{"compound": "Fr2TlGaCl6", "space_group": "Fm-3m", "method": "PBEsol", "remark": "without LO-TO splitting", "highest Γ-point phonon frequency [cm⁻¹]": 279}
{"compound": "Pd2InHf", "space_group": "P4/mmm", "system": "at the lattice parameters of Pd2InAl", "method": "HISS", "remark": "without LO-TO splitting", "highest Γ-point phonon frequency [cm⁻¹]": 187}
{"compound": "Cd2GeSiSb4", "space_group": "I-4", "system": "P = 3 GPa", "method": "PET-OMat-S (machine-learned potential)", "remark": "without LO-TO splitting", "highest Γ-point phonon frequency [cm⁻¹]": 332}
{"compound": "X1-Y2SiO5", "method": "r2SCAN", "remark": "without LO-TO splitting", "highest Γ-point phonon frequency [cm⁻¹]": 1044, "measured": "Y2SiO5 (C2/c): highest zone-centre phonon = 970.5 cm⁻¹ (infrared generalized ellipsometry)"}
{"compound": "Zr2O", "space_group": "P-3m1", "method": "PBEsol", "remark": "without LO-TO splitting", "highest Γ-point phonon frequency [cm⁻¹]": 408}
{"compound": "CaB2C2", "space_group": "I4/mcm", "method": "r2SCAN", "remark": "without LO-TO splitting", "highest Γ-point phonon frequency [cm⁻¹]": 1296}
{"compound": "ordered Cd0.75Hg0.25Te", "space_group": "P-4m2", "method": "PBEsol", "remark": "without LO-TO splitting", "highest Γ-point phonon frequency [cm⁻¹]": 155}
{"compound": "La2AgMg", "space_group": "Amm2", "system": "at the lattice parameters of Sr2AgMg", "method": "SevenNet-l3i5 (machine-learned potential)", "remark": "without LO-TO splitting", "highest Γ-point phonon frequency [cm⁻¹]": 158}
{"compound": "V5Au", "space_group": "Cmmm", "method": "PET-MAD-S 1.6 (machine-learned potential)", "remark": "without LO-TO splitting", "highest Γ-point phonon frequency [cm⁻¹]": 289}
{"compound": "MnCuZn6", "space_group": "P4/mmm", "method": "HSE06", "remark": "without LO-TO splitting", "highest Γ-point phonon frequency [cm⁻¹]": 207}
{"compound": "Mg4GaSn", "space_group": "P4/mmm", "method": "PBEsol", "remark": "without LO-TO splitting", "highest Γ-point phonon frequency [cm⁻¹]": 249}
{"compound": "Os3As2", "space_group": "P-3m1", "method": "HSE06", "remark": "without LO-TO splitting", "highest Γ-point phonon frequency [cm⁻¹]": 289}
{"compound": "Pd7Al", "space_group": "Fm-3m", "method": "EAM (force field)", "remark": "without LO-TO splitting", "highest Γ-point phonon frequency [cm⁻¹]": 289}
{"compound": "β-WO3", "space_group": "Pbcn", "system": "+1% [100] uniaxial strain", "method": "PBEsol", "remark": "without LO-TO splitting", "highest Γ-point phonon frequency [cm⁻¹]": 1064}
{"compound": "MgGa2TeSe3", "space_group": "P1", "method": "r2SCAN+rVV10", "remark": "without LO-TO splitting", "highest Γ-point phonon frequency [cm⁻¹]": 285}
{"compound": "WGe2", "space_group": "I4/mmm", "system": "+1.5% strain along [100], no Poisson relaxation", "method": "PBEsol", "remark": "without LO-TO splitting", "highest Γ-point phonon frequency [cm⁻¹]": 267}
{"compound": "C10H8Br2Fe", "space_group": "P21", "system": "P = 3 GPa", "method": "HSE06+D3(BJ)", "remark": "without LO-TO splitting", "highest Γ-point phonon frequency [cm⁻¹]": 3313, "measured": "C10H8Br2Fe (P21) at ambient pressure: highest zone-centre phonon = 3110 cm⁻¹ (powder, 295 K, FTIR in KBr pellet)"}
{"compound": "Zr4Mo4Al3Ga", "space_group": "Amm2", "system": "+2.4% biaxial strain in (001), no Poisson relaxation", "method": "PBEsol", "remark": "without LO-TO splitting", "highest Γ-point phonon frequency [cm⁻¹]": 343}
{"compound": "Rb2NbO3F", "space_group": "I4mm", "method": "r2SCAN", "remark": "has imaginary modes; without LO-TO splitting", "highest Γ-point phonon frequency [cm⁻¹]": 794}
{"compound": "Ga6AsSb5", "space_group": "Pmm2", "method": "PBEsol", "remark": "without LO-TO splitting", "highest Γ-point phonon frequency [cm⁻¹]": 243}
{"compound": "Mg2In2Te5", "space_group": "P-3m1", "method": "r2SCAN+rVV10", "remark": "without LO-TO splitting", "highest Γ-point phonon frequency [cm⁻¹]": 253}
{"compound": "TlGaSSe", "space_group": "C2/m", "system": "+1.5% uniaxial strain along [100]", "method": "r2SCAN+rVV10", "remark": "without LO-TO splitting", "highest Γ-point phonon frequency [cm⁻¹]": 305}
{"compound": "3R-MoSeS", "space_group": "R3m", "method": "r2SCAN+rVV10", "remark": "without LO-TO splitting", "highest Γ-point phonon frequency [cm⁻¹]": 442, "measured": "MoSeS (Janus 2H-type monolayer, P3m1): highest zone-centre phonon = 441 cm⁻¹ (monolayer, 298 K, Raman)"}
{"compound": "Ba2YInTe5", "space_group": "Cmc21", "method": "r2SCAN+rVV10", "remark": "without LO-TO splitting", "highest Γ-point phonon frequency [cm⁻¹]": 201}
{"compound": "Au3Cu2", "space_group": "R-3m", "method": "EAM (force field)", "remark": "without LO-TO splitting", "highest Γ-point phonon frequency [cm⁻¹]": 192}
{"compound": "BeAs2", "space_group": "P21/c", "method": "r2SCAN", "remark": "without LO-TO splitting", "highest Γ-point phonon frequency [cm⁻¹]": 592}
{"compound": "K2ScInI4Br2", "space_group": "P-1", "system": "at the lattice parameters of Rb2ScInI4Br2", "method": "r2SCAN", "remark": "without LO-TO splitting", "highest Γ-point phonon frequency [cm⁻¹]": 236}
{"compound": "ordered MnSi0.5Ge0.5", "space_group": "P21", "method": "PET-OMat-S (machine-learned potential)", "remark": "without LO-TO splitting", "highest Γ-point phonon frequency [cm⁻¹]": 404}
{"compound": "NbPt2", "space_group": "Immm", "method": "HSE06", "remark": "without LO-TO splitting", "highest Γ-point phonon frequency [cm⁻¹]": 200}
{"compound": "YFeW2O8", "space_group": "P-1", "method": "r2SCAN+U", "remark": "without LO-TO splitting", "highest Γ-point phonon frequency [cm⁻¹]": 888}
{"compound": "Fe2Sb2O7", "space_group": "C2/m", "method": "PET-OMat-S (machine-learned potential)", "remark": "not the ground state; doubtful: it relaxed to a cell whose proportions differ from the given one's by over 8%; without LO-TO splitting", "highest Γ-point phonon frequency [cm⁻¹]": 865}
{"compound": "TiGeSi2O8", "space_group": "Immm", "system": "(001) biaxial strain, ε = -1.6%", "method": "r2SCAN+D3(BJ)", "remark": "without LO-TO splitting", "highest Γ-point phonon frequency [cm⁻¹]": 945}